Computed values

Q: What does optPBE-vdW give for Pt2Se3Te (P3m1) (-1% uniaxial strain along [1-100])?
A: The N(E) within ~0.2 eV of E$_F$ is 0.299 states/eV per atom, the strain energy is 0.722 meV per atom and the stress along the uniaxial loading direction (positive for tension) is -0.991 GPa.

Q: What does mBEEF give for C10H8N2O2Te (P-1)?
A: The electron band mass is 4.09 mₑ.

Q: What does r2SCAN meta-GGA give for Ca$_3$In$_2$Ga$_4$ (C2/m, monoclinic)?
A: The small-sphere absorption in water over the 400–700 nm range is 13 μm²/μm³ and the small-sphere absorption in water over the 700–1350 nm range is 4.2 μm²/μm³.

When Na2Cu2(P2O7)F2 (C2/c) is measured, the volume is 11.61 Å³/atom (120 K, diffraction).
Q: What does r2SCAN+U give for Na2Cu2(P2O7)F2 (C2/c)?
A: The cell volume per atom is 11.6 Å3/atom.

Task: estimate the r2SCAN meta-GGA result for HoRuGe (Pnma).
Answer: main component V$_{zz}$ of the EFG tensor at Ru 6.25 ×10²¹ V/m², asymmetry parameter of the electric field gradient at Ru 0.20, magnitude of e²qQ/h at the Ru site 69.6 MHz, highest nuclear quadrupole resonance frequency of ruthenium 20.7 MHz, main component V$_{zz}$ of the EFG tensor at Ge 5.81 ×10²¹ V/m² and asymmetry parameter of the electric field gradient at Ge 0.16

Task: estimate the HSE06 hybrid DFT result for DyCuW$_2$O$_8$ (P$\bar{1}$, triclinic) (remark: 4f levels left out).
Answer: calculated E$_g$ (direct) 2.57 eV, calculated E$_g$^SOC 2.33 eV and calculated min. direct gap (incl. SOC) 2.52 eV

Q: What does r2SCAN+U give for Ca$_2$CoNbO$_6$ (P2$_1$/c, monoclinic) (temp. 300 K)?
A: The median mean free path of heat-carrying phonons is 56 nm, the median group velocity of heat-carrying phonons is 4.1 km/s and the median phonon lifetime (heat-carrying modes) is 10 ps.

Task: estimate the HSE06 hybrid DFT result for BaSr$_4$Fe$_5$O$_{15}$ (Cmmm, orthorhombic).
Answer: calculated single-spin-channel band gap 1.84 eV

Q: What does r2SCAN meta-GGA give for La2Ag3GaAl4 (P-4m2)?
A: The C$_{11}$ is 144 GPa, the C$_{12}$ is 36.2 GPa, the C$_{13}$ is 65.6 GPa, the C$_{33}$ is 116 GPa, the C$_{44}$ is 48.2 GPa and the C$_{66}$ is 36.6 GPa.

Task: estimate the DFT (PBEsol) result for the (010) face of WMo$_2$Ge$_6$ (Fmmm, orthorhombic) (8.2 Å thick).
Answer: electron work function 4.45 eV

Task: estimate the r2SCAN+rVV10 result for C$_{12}$H$_{14}$Cl$_2$N$_2$O$_2$ (C2/c, monoclinic).
Answer: N 2p orbital occupancy per atom 3.7, nitrogen 2p band centre (filled states only, valence band top at zero) -5.17 eV, Cl 3p orbital occupancy per atom 5.1 and chlorine 3p band centre (filled states only, valence band top at zero) -2.54 eV

Q: What does r2SCAN with HSE06 band edges give for a europium-for-copper substitution in BaCuScS$_3$ (Cmcm, orthorhombic) (remark: further charges may be stable)?
A: The unpaired electron number in the q = +1 state is 7.

Q: What does DFT-LDA give for the (001) surface of Pt5B2 (C2/c) (11.4 Å film)?
A: The calculated E$_{gap}$ is 0.00 eV.

Task: estimate the r2SCAN meta-GGA result for InAl$_4$S$_7$ (Pmn2$_1$, orthorhombic) (temp. 300 K).
Answer: lattice thermal conductivity κ$_L$ in the a direction 2.3 W/(m·K), κ$_{lat}$ (b axis) 3.2 W/(m·K) and lattice thermal conductivity κ$_l$ in the c direction 4.1 W/(m·K)

Q: What does r2SCAN+rVV10 give for Ba$_5$OSe$_4$ (I4, tetragonal)?
A: The C$_{16}$ is -7.5 GPa.

Q: What does r2SCAN meta-GGA give for Mg4CoZn (I4/mcm)?
A: The ħω_p is 2.96 eV, the rms Fermi velocity ⟨v_F²⟩^(1/2) is 3.95 ×10⁵ m/s, the ρλ is 25.1 ×10⁻¹⁶ Ω m², the ω$_p$,min is 2.67 eV, the largest principal value of ω$_p$ is 3.09 eV and the ρλ product along the best axis is 22.7 ×10⁻¹⁶ Ω m².

Q: What does r2SCAN+U and HSE06 give for Mg$_2$FeTeO$_6$ (P1, triclinic) (remark: signs depend on the cell's orientation)?
A: The d11 coefficient is -1.5 pC/N, the d12 coefficient is 1.7 pC/N, the d13 coefficient is 0.0 pC/N, the d14 coefficient is 3.5 pC/N, the d15 coefficient is -2.6 pC/N and the d16 coefficient is 2.8 pC/N.

Task: estimate the DFT (PBEsol) result for CoAgSn$_2$ (P$\bar{3}$m1, trigonal).
Answer: minimum optical phonon frequency ω$_{min}$ at the Γ point (imaginary modes negative) 112.1 1/cm, phonon-limited in-plane resistivity ρ$_{ab}$ at 300 K 10.06 micro-ohm cm, c-axis electron-phonon resistivity at 300 K 46.91 micro-ohm cm, electron-phonon coupling parameter 0.372 and 300 K electron mean free path 7.784 nm

Q: What does r2SCAN meta-GGA give for ordered Ge$_{0.75}$Si$_{0.25}$O$_2$ (P3$_2$21, trigonal)?
A: The formation energy from the elements is -2.07 eV/atom.

Task: estimate the r2SCAN+rVV10 with HSE06 band edges result for a molybdenum-for-vanadium substitution in V$_2$O$_5$ (Pnma, orthorhombic) (4c site (0.37, 0.25, 0.02)).
Answer: unpaired electron number in the q = +1 state 0.00 and unpaired electron number in the q = 0 state 1

Q: What does r2SCAN+rVV10 give for hexagonal AlN(10$\bar{1}$0) on rhombohedral Ga$_2$O$_3$(10$\bar{1}$1), lattice match 2?
A: The work of separation W$_{sep}$ is 2.57 J m-2, the shortest nearest-neighbour distance across the interface is 1.76 Å and the interface dipole (ID) is -0.914 eV.

Task: estimate the r2SCAN meta-GGA result for the Mössbauer hyperfine parameters of 193Ir in MgIrSi (Pnma, orthorhombic).
Answer: isomer shift (IS) at the Ir site relative to Ir metal 0.51 mm/s

Task: estimate the rVV10 result for Ti$_2$BC (Amm2, orthorhombic).
Answer: formation energy from the elements -0.66 eV/atom

Task: estimate the r2SCAN meta-GGA result for CaHfIr2 (P4/mmm).
Answer: Hf 5d orbital occupancy per atom 3.0, DOS-weighted average of E − E$_F$ over occupied Hf 5d states -3.45 eV, Ir 5d orbital occupancy per atom 8.2 and DOS-weighted average of E − E$_F$ over occupied Ir 5d states -2.64 eV

Experimentally, PbO (litharge, P4/nmm) has a density of 9.14 g/cm³ (printed as specific gravity). Experimentally, PbO (phase not stated) has a cohesive energy of 662 kJ/mol, or 3.43 eV per atom (heats of formation). Experimentally, PbO (α, red, tetragonal, P4/nmm) has a formation enthalpy of -218.99 kJ/mol (298.15 K).
Task: estimate the r2SCAN+rVV10 result for PbO (P6$_3$mc, hexagonal).
Answer: energy above hull (E$_{hull}$) 87 meV per atom, cohesive energy 4.16 eV/atom, density 8.86 g/cm^3 and ΔH$_f$ (incl. SOC) -1.066 eV/atom

Task: estimate the r2SCAN meta-GGA result for Y$_2$NiGa (P2$_1$/m, monoclinic).
Answer: shear elastic modulus 35 GPa and tensile modulus 90 GPa

Task: estimate the HSE06 hybrid DFT result for ZnNiPt$_2$O$_6$ (Cmmm, orthorhombic).
Answer: calculated E$_g$ (direct) 2.78 eV and calculated E$_g$^SOC 2.56 eV

Task: estimate the r2SCAN with HSE06 band edges result for a missing potassium atom in K$_2$Zr(BO$_3$)$_2$ (R$\bar{3}$m, rhombohedral) (remark: further charges may be stable).
Answer: (0/−1) level relative to the valence band maximum 0.89 eV and (0/−1) level's depth below the conduction band minimum 4.41 eV

Task: estimate the HSE06 hybrid DFT result for a phosphorus-for-oxygen substitution (site 2 of 8) in ivsite (Na$_3$HS$_2$O$_8$) (1-in-32 replacement) (remark: doubtful).
Answer: largest atomic spin magnetic moment 0.128 μB

Q: What does r2SCAN meta-GGA give for YTh$_2$GeSi$_4$ (Amm2, orthorhombic)?
A: The density is 7.07 g/cm^3, the signed distance to the hull of all other phases (positive above) is 57 meV per atom, the cohesive energy is 5.48 eV/atom and the Fermi-level density of states is 0.62 per eV per atom.

Q: What does r2SCAN meta-GGA give for a neutral missing silicon atom in CaBe2Ge2-type YIr$_2$Si$_2$ (2b site (0.75, 0.25, 0.5), under Si-rich conditions)?
A: The defect formation energy (no ionic relaxation) is 2.26 eV and the net magnetic moment change Δμ is 0.0 μB.

Q: What does r2SCAN meta-GGA give for Sc$_2$ZnGa$_3$ (P3m1, trigonal)?
A: The Sc 3d projected DOS at the Fermi level (states/eV per Sc atom) is 0.93, the Zn 3d projected DOS at the Fermi level (states/eV per Zn atom) is 0.014, the Ga 4s projected DOS at the Fermi level (states/eV per Ga atom) is 0.020 and the Ga 4p projected DOS at the Fermi level (states/eV per Ga atom) is 0.16.